DFT (PBE) predicts that trigonal AgCuIn3 (P3m1) has a N(E) within ~0.2 eV of EF of 0.355 states/eV per atom.
AM05 gives bcc Rb a N(E) within ~0.2 eV of EF of 0.756 states/eV per atom, a Fermi-surface average of vF of 8.119 10⁵ m/s, an isotropically averaged Drude plasma energy of 4.372 eV and a (ρλ)_avg over directions of 21.94 10⁻¹⁶ Ω m². Measurements on Rb (Im-3m) find a plasma energy of 3.65 eV (from optical plasma edge, core polarisation neglected).
DFT (PBEsol) predicts that HfTlAlBi2 (P-4m2) (-2.4% biaxial strain in the (100) plane) has a N(E) within ~0.2 eV of EF of 0.682 states/eV per atom, a strain energy per atom of 7.409 meV atom⁻¹ and a mean in-plane stress σ∥ (positive = tensile) of -1.651 GPa.
DFT (r2SCAN) predicts that orthorhombic CMo2Si (Pmm2) has a N(E) within ~0.2 eV of EF of 0.470 states/eV per atom, a Fermi-surface average of vF of 4.038 10⁵ m/s, an isotropically averaged Drude plasma energy of 4.377 eV and a (ρλ)_avg over directions of 12.46 10⁻¹⁶ Ω m².
DFT (PBE) gives trigonal Sb2SrZn2 (P-3m1) a N(E) within ~0.2 eV of EF of 0.043 states/eV per atom.
GFN1-xTB (tight binding) gives a 2D form of NbSSe (+0.5% in-plane biaxial strain) a N(E) within ~0.2 eV of EF of 1.545 states/eV per atom, a strain energy per atom of 0.413 meV atom⁻¹ and an average in-plane stress (tensile positive) of 0.353 N/m.
DFT (PBEsol) gives BaRh2 (Fd-3m) a N(E) within ~0.2 eV of EF of 1.289 states/eV per atom, an isotropically averaged Drude plasma energy of 3.798 eV and a (ρλ)_avg over directions of 9.705 10⁻¹⁶ Ω m².
SCAN predicts that tetragonal Al2NiRh (P4/mmm) has a N(E) within ~0.2 eV of EF of 0.398 states/eV per atom and a Fermi-surface average of vF of 4.973 10⁵ m/s.
DFT (PBE) predicts that ZrSiO (P4/nmm) has a N(E) within ~0.2 eV of EF of 0.187 states/eV per atom.
DFT (r2SCAN) predicts that bcc Ta (under biaxial strain of +1% in the (001) plane) has a N(E) within ~0.2 eV of EF of 1.268 states/eV per atom, a Fermi-surface average of vF of 6.095 10⁵ m/s, an isotropically averaged Drude plasma energy of 8.758 eV, an intraband plasma energy for polarisation parallel to the basal plane of 8.666 eV, an intraband plasma frequency ωp (E ∥ c) of 8.937 eV and a (ρλ)_avg over directions of 4.378 10⁻¹⁶ Ω m². In the lab, unstrained Ta (Im-3m) shows a plasma energy of 7.2 eV (295 K, Drude fit) and a plasma energy of 6.2 eV.
PBEsol+SOC predicts that rock-salt SnAs (Fm-3m) (+1% uniaxial strain along [001]) has a N(E) within ~0.2 eV of EF of 0.313 states/eV per atom and a Fermi-surface average of vF of 14.83 10⁵ m/s.
r²SCAN+rVV10 predicts that tetragonal Co2Si2Zr (I4/mmm) (20 GPa) has a N(E) within ~0.2 eV of EF of 0.372 states/eV per atom.
DFT (LDA) predicts that tetragonal Al3V (I4/mmm) (using the TaAl3 cell parameters) has a N(E) within ~0.2 eV of EF of 0.240 states/eV per atom and a Fermi-surface average of vF of 2.002 10⁵ m/s.
DFT (PBE) predicts that L12 Al3Sc has a N(E) within ~0.2 eV of EF of 0.335 states/eV per atom and a Fermi-surface average of vF of 7.094 10⁵ m/s.
WC gives tetragonal LaP2Ru2 (I4/mmm) (using the LaNi2P2 cell parameters) a N(E) within ~0.2 eV of EF of 0.452 states/eV per atom.
DFT (r2SCAN) gives cubic NTi (Fm-3m) (using the TiC cell parameters) a N(E) within ~0.2 eV of EF of 0.452 states/eV per atom, a Fermi-surface average of vF of 6.724 10⁵ m/s, an isotropically averaged Drude plasma energy of 7.403 eV and a (ρλ)_avg over directions of 6.268 10⁻¹⁶ Ω m². As measured, unstrained NTi (Fm-3m) has a plasma energy of 7 eV.
DFT (r2SCAN) gives tetragonal GeHf2 (I4/mcm) (under biaxial strain of -0.75% in the (001) plane) a N(E) within ~0.2 eV of EF of 0.346 states/eV per atom, a strain energy per atom of 2.041 meV atom⁻¹ and a mean in-plane stress σ∥ (positive = tensile) of -2.350 GPa.
DFT (PBE) gives cubic SeY (Fm-3m) (using the YS cell parameters) a N(E) within ~0.2 eV of EF of 0.426 states/eV per atom and a Fermi-surface average of vF of 9.628 10⁵ m/s.
DFT (PBEsol) gives rhombohedral AlNi (R-3m) a N(E) within ~0.2 eV of EF of 0.704 states/eV per atom, a Hill shear modulus of 55.00 GPa, a VRH Young's modulus of 145.6 GPa, an elastic constant C11 of 193.4 GPa, an elastic constant C12 of 110.6 GPa and an elastic constant C13 of 86.45 GPa. As measured, AlNi (Pm-3m) has a Young's modulus of 193 GPa (polycrystal, 295 K). As measured, AlNi (B2, Pm-3m) has a shear modulus of 71.5 GPa (298 K).
rSCAN gives tetragonal BePd2 (I4/mmm) a N(E) within ~0.2 eV of EF of 0.292 states/eV per atom and a Fermi-surface average of vF of 8.823 10⁵ m/s.
DFT (PBEsol) gives CsCl-type MgPd a N(E) within ~0.2 eV of EF of 0.427 states/eV per atom, an isotropically averaged Drude plasma energy of 7.574 eV and a (ρλ)_avg over directions of 8.031 10⁻¹⁶ Ω m².
r²SCAN+rVV10+SOC predicts that trigonal ordered W0.5Mo0.5N (P3m1) has a N(E) within ~0.2 eV of EF of 0.613 states/eV per atom and a Fermi-surface average of vF of 3.735 10⁵ m/s.
DFT (r2SCAN) predicts that Cd2SnSSe2 (I4mm) (remark: doubtful) has a N(E) within ~0.2 eV of EF of 0.119 states/eV per atom.
DFT (r2SCAN) predicts that hexagonal ordered MoAs0.5Sb0.5 (P-6m2) has a N(E) within ~0.2 eV of EF of 0.497 states/eV per atom, a Fermi-surface average of vF of 5.120 10⁵ m/s, a Hill shear modulus of 97.49 GPa, a VRH Young's modulus of 245.9 GPa, an elastic constant C11 of 243.5 GPa and an elastic constant C12 of 96.73 GPa.